Computed values

Q: What does DFT (r2SCAN) give for TiNb6Be in Pm-3?
A: The average volume per atom is 17.1 Å³/atom.

Q: What does PET-MAD-S 1.6 (machine-learned potential) give for TiTaAl2 in P4/mmm?
A: The average volume per atom is 16.3 Å³/atom.

Task: estimate the rev-vdW-DF2 result for BSF in Cm.
Answer: average volume per atom 17.8 Å³/atom

Q: What does DFT (r2SCAN) give for VTeI in F-43m?
A: The average volume per atom is 29.7 Å³/atom.

Q: What does r2SCAN+rVV10 give for K4Hg3O4 in P4/mmm?
A: The average volume per atom is 22.2 Å³/atom.

Task: estimate the r2SCAN+rVV10 result for CsYBeSe3 in Cmcm.
Answer: average volume per atom 28.6 Å³/atom

When unstrained ZnTe (F-43m) is measured, the volume is 28.08 Å³/atom (diffraction).
Q: What does MACE-MPA-0 (machine-learned potential) give for ZnTe (-1% isotropic strain within the (110) plane)?
A: The average volume per atom is 29.5 Å³/atom.

Task: estimate the DFT (PBE) result for CaTaP2 in P63/mmc.
Answer: average volume per atom 19.3 Å³/atom

Task: estimate the DFT (r2SCAN) result for Be3Ti7N9 in P3m1.
Answer: average volume per atom 8.8 Å³/atom

Task: estimate the DFT (r2SCAN) result for CrFe2GaGe2 in Cmmm.
Answer: average volume per atom 15.1 Å³/atom

Task: estimate the r2SCAN+D4 result for ScCO3(OH) in C2/m.
Answer: average volume per atom 12.3 Å³/atom

Task: estimate the PET-OMAD-S (machine-learned potential) result for WGeSi in I4mm.
Answer: average volume per atom 14.1 Å³/atom

In experiments on NaBaP (P-62m), the volume is 28.37 Å³/atom (diffraction).
Task: estimate the r2SCAN+rVV10 result for NaBaP in P4/nmm.
Answer: average volume per atom 28.0 Å³/atom

Q: What does DFT (r2SCAN) give for CaBePCl in P-3m1?
A: The average volume per atom is 20.4 Å³/atom.

Task: estimate the GFN1-xTB (tight binding) result for GeSi3 in P-4m2 (+1.2% biaxial strain in the (110) plane).
Answer: average volume per atom 22.8 Å³/atom

Task: estimate the r2SCAN+rVV10 result for GaH2Br5 in P1.
Answer: average volume per atom 26.6 Å³/atom